First-principles data

According to r2SCAN+rVV10, dysprosium(10-10) [P6$_3$/mmc] deposited on zirconium silicate (100) [I4$_1$/amd] (remark: this method failed a lab check: work of separation) has a work of separation of 1.67 J m-2.

According to r2SCAN, against HSE06's band edges, Tl at a substitutional site in Si-I has an acceptor level above the VBM of 0.29 eV and a min(E$_T$ − E$_V$, E$_C$ − E$_T$) for the deepest defect level of 0.29 eV.

According to DFT (r2SCAN), Au$_2$Ba$_2$Ge$_{15}$ (space group I-4, #82) has a calculated band gap of 0.0 eV.

According to MS0, Ta substituting for In in wurtzite InN (space group P63mc) (1 in 18) (remark: doubtful: it includes the strain energy of another functional's geometry) has a ΔE$_{sub}$ of -1.9 eV.

According to hybrid DFT (HSE06), mobile electrons in CsNdO$_2$ (space group P6$_3$/mmc, #194) has a thermoelectric power (TEP) at 300 K with doping of 1e+18 per cubic centimetre of -515 μV/K, a thermoelectric power (TEP) at 300 K with doping of 1e+19 per cubic centimetre of -319 μV/K, a thermoelectric power (TEP) at 300 K with doping of 1e+20 per cubic centimetre of -141 μV/K and a thermoelectric power (TEP) at 300 K with doping of 1e+21 per cubic centimetre of -34 μV/K.

According to DFT (r2SCAN), Ag$_3$Au$_2$Sr (space group P6/mmm, #191) has a DOS(E$_F$) of 0.34 per eV per atom.

At the DFT (r2SCAN) level, AgF$_6$IrMg (space group P-31c, #163) (evaluated at temperature T = 600 K) shows a force from third-order IFCs as % of that from second-order IFCs at classical thermal displacements of 27, a 4ph percentage of the scattering rate of heat-carrying modes of 26 and a coherences' conductivity κ$_C$ as a percentage of total lattice thermal conductivity of 35.

According to DFT (PBEsol), the neutral Cl vacancy in CdCl$_6$CrTl (space group P312, #149) (27-atom host supercell, chemical potentials taken from the elemental phases) has a formation energy of 2.3 eV.

According to DFT (r2SCAN), Fe$_3$NiSi (space group P2$_1$3, #198) has a net magnetic moment μ of 1.7 μB per atom.

At the DFT (r2SCAN) level, CGaHf$_2$(10-10) (space group P6$_3$/mmc, #194) (terminated by Ga (out of Hf$_2$Ga), with 2 Hf (out of Hf$_2$Ga) and 2 C beneath) shows an outward displacement of the outermost Ga atoms relative to the slab centre of -0.44 Å.

At the DFT (r2SCAN) level, Ag$_6$CaSc (space group C2/m, #12) shows an intraband plasma frequency of 4.57 eV, an rms Fermi velocity ⟨v_F²⟩^(1/2) of 5.69 ×10⁵ m/s, a λ × ρ$_0$ of 14.6 ×10⁻¹⁶ Ω m², an ω$_p$,min of 4.01 eV, a largest principal value of ω$_p$ of 4.99 eV and a figure of merit ρλ along the optimal transport axis of 12.4 ×10⁻¹⁶ Ω m².

According to r2SCAN+U, NiO$_3$Tm (space group P2$_1$/c, #14) has a cell volume per atom of 10 Å³ per atom. As measured, it has a volume of 10.44 Å³/atom (diffraction).

At the DFT (r2SCAN) level, a (110) surface slab of CaLa (approx. thickness: 10 Å, orientation: {100} (parent cubic basis)) shows an electron work function of 2.8 eV.

According to DFT (r2SCAN), YIr$_2$ deposited on gallium nitride (000-1) has a specific interfacial energy of 0.87 J m-2.

According to DFT (r2SCAN), HfLa$_2$O$_5$ (space group Pnma, #62) has a high-frequency relative permittivity of 3.93, an ionic part of the relative permittivity of 11.0, a RI of 1.98, a birefringence δ of 0.029, a sub-bandgap reflectance of 0.108 and a clamped-ion polarisability of 15.5 Å³ per formula unit.

At the DFT (r2SCAN) level, C15 LuRh$_2$ (space group Fd-3m, #227) shows an unscreened plasma energy of the conduction electrons of 3.84 eV, an energy of the lowest-lying plasmon of 10.11 eV, a LSPR quality factor −ε′/ε″ (λ = 633 nm) of 0.52, an absorptance averaged over the solar spectrum in the opaque limit of 33 %, a VLT (10 nm film) of 19 % and a mean imaginary dielectric constant ε₂ due to interband transitions at wavelengths of 800 to 2500 nm of 61.

At the optB86b-vdW level, Pb$_5$SeTe$_4$ (space group R-3m, #166) shows a calculated minimum direct band gap of 0.711 eV.

According to r2SCAN+D3(BJ)-ATM, chalcopyrite As$_2$MgSi (0.5 GPa) has a cell volume per atom of 23 Å³ per atom.

According to DFT-LDA, LiNaNb$_2$S$_4$ (space group P-3m1, #164) (remark: without LO-TO splitting) has a highest-frequency Γ mode without LO–TO splitting of 436 cm-1.

According to r2SCAN+rVV10, amorphous silicon yttrium oxynitride (Si$_{0.86}$Y$_{0.14}$O$_{0.397}$N$_{1.022}$) (remark: a learned potential made the glass) has a mass per unit volume of 3.322 g/cm³, an elastic modulus of 187.954 GPa, a mean number of nearest neighbours around a cation of 4.340, a mean bond length ⟨d⟩ of 1.867 Å and a formation energy per atom of -1.676 eV per atom.

According to DFT (r2SCAN), yavapaiite-type BaO$_8$P$_2$Sn has a Raman shift Δν̃ of the most intense peak of 359 cm-1, an area percentage of the strongest Raman peak of 43, a Raman efficiency dS/dΩ of the most intense line of 91 ×10⁻⁹ per cm per sr, a summed Raman efficiency ΣS_i (all peaks) of 210 ×10⁻⁹ per cm per sr and a mean ε$_∞$ of 2.78.

According to r2SCAN+SOC, CoRhScTi (space group P4mm, #99) has an orbital contribution to the Co magnetic moment with spins oriented along the a axis of 0.041 Bohr magnetons.

At the r2SCAN+U+rVV10 level, MgFe2Cl8 (space group C2/m) shows a Bader partial charge averaged over Mg sites of 1.74 e, a Bader partial charge averaged over Fe sites of 1.60 e and a Bader partial charge averaged over Cl sites of -0.62 e.

According to DFT (r2SCAN), Pd$_8$Se (space group P-62m, #189) has a perceptual lightness L* of 84, a CIE a* of 1, a b* value of 1 and a CIELAB chroma C* of 2.